PBEsol gives CsCl-type PdIn an enthalpy of formation of -0.53 eV atom⁻¹. Measurements on it find a formation enthalpy of -122.8 kJ/mol (powder, 320 K, liquid-tin solution calorimetry).